We ran r²SCAN on L12 FePd<sub>3</sub> and found that its lattice constant a is 3.861 Å, its density is 10.82 g/cm³, its mean distance to the nearest neighbour is 2.730 Å, its shortest distance from Pd to its first shell of neighbours is 2.730 Å and its longest distance from Pd to its first shell of neighbours is 2.730 Å. When it is measured, a = 3.851 Å (cP4, L1_2 type).

We ran BLYP on L12 LaPd<sub>3</sub> (Pm-3m, cubic) and found that its lattice constant a is 4.331 Å. Experimentally, LaPd3 (Pm-3m) has a = 4.234 Å (diffraction).